First-principles data

According to r2SCAN+rVV10, C₂H₃O₃PPb (space group R3̄) has a per-atom electron population of the occupied C(2p) states of 3.2, a barycentre of the filled part of the C 2p band referenced to the valence band edge Ev of -3.87 eV, a per-atom electron population of the occupied P(3p) states of 1.3, a barycentre of the filled part of the P 3p band referenced to the valence band edge Ev of -5.05 eV, a per-atom electron population of the occupied O(2p) states of 5.0 and a barycentre of the filled part of the O 2p band referenced to the valence band edge Ev of -2.58 eV.

According to DFT-r2SCAN, CaCoOS (space group P6₃mc) has a u_rms of S along c at 298 K of 0.100 Å and a root mean square atomic displacement (S, ⊥ c, 298 K) of 0.086 Å.

According to r2SCAN+rVV10, Ta₅Si₃(110) with a Ti₉Se₂(010) overlayer has a work of separation (WoS) of 3.24 J/m², a shortest distance across the interface of 2.55 Å and a contact potential difference Φ(Ti₉Se₂) − Φ(Ta₅Si₃) of -0.22 eV.

According to r2SCAN+U+rVV10, KMnBr₄ (space group P1̄) has a magnitude of the Mn quadrupole coupling constant of 6.10 MHz and a frequency of the uppermost Mn NQR line of 1.80 MHz.

According to DFT-r2SCAN, the Bi₄B₆O₁₅ (001) surface (space group C2/c) has a surface ionization potential of 7.0 eV.

At the r2SCAN+rVV10 level, Sb2O2(CO3) (space group Cm) shows a me* (3° from [100]) of 0.56 m0, an electron effective mass at 3° from the normal to the ab plane of 0.65 m0 and an electron effective mass me* along the b direction of 0.81 m0.

According to r2SCAN+U, Cs₂Ni₃F₈ (space group C2/m) has an effective density of states for holes at T = 300 K of 1.3e+21 per cm³, a splitting between the top valence band and the next same-spin band of 0.11 eV and an energy separation between the spin-up and spin-down valence-band maxima of 0.12 eV.

According to r2SCAN+U, MnPtGeO6 (space group P-31c) has a magnitude of ms(Mn) with SOC of 2.78 μ_B and a net spin magnetic moment including spin–orbit interaction of 3.01 μB per formula unit.

At the DFT-r2SCAN level, Ag3Zn2 (space group C2/c) shows a real part of the relative permittivity at 633 nm of -18 and a dielectric loss factor ε″ at 633 nm wavelength of 8.4.

At the r2SCAN+rVV10 level, C8H10ClNO3 (space group P-1) shows a calculated direct band gap of 2.93 eV.

At the r2SCAN+rVV10 level, La₄PTeS₂ (space group P2/m) shows an E_f of -2.1 eV atom⁻¹.

According to DFT-r2SCAN, Fe₂NiAl (space group P4/mmm) has a magnetic moment per atom of 1.3 Bohr magnetons per atom. Experimentally, Fe2NiAl (inverse Heusler, Hg2CuTi type, F-43m) has a saturation moment per atom of 1.115 μB (SQUID magnetometry).

At the DFT-r2SCAN level, CdSbO2Cl (space group P21/m) shows an average electron effective mass of 0.76 m0.

According to r2SCAN with HSE06's shift, non-crystalline 66ZnO·34SnO₂ (remark: a learned potential made the glass) has an index of refraction (n) for 633 nm light of 2.096.

At the DFT-r2SCAN level, ordered Cs₀.₅Na₀.₅MgSb₀.₂₅As₀.₇₅ (space group I4mm) (biaxially strained by -2.4% in the (001) plane) shows a lowest zone-center optical phonon frequency (negative if imaginary) of 52.47 1/cm, an orientationally averaged electronic relative permittivity εr,∞ of 6.243 and a zero-frequency electronic refractive index (directional average) of 2.499.

At the DFT-r2SCAN level, Ge4MoReN8 (space group Pmma) shows a smallest principal value of ħω_p of 0.07 eV, a middle principal plasma frequency normalised by the highest of 0.65, an integrated solar absorptance A_sol of an optically flat surface of 75 %, a luminous transmittance in daylight (200 nm film) of 13 %, a localized surface plasmon resonance quality factor −ε1/ε2 at 555 nm of 0.00 and a 555 nm reflectivity of 24 %.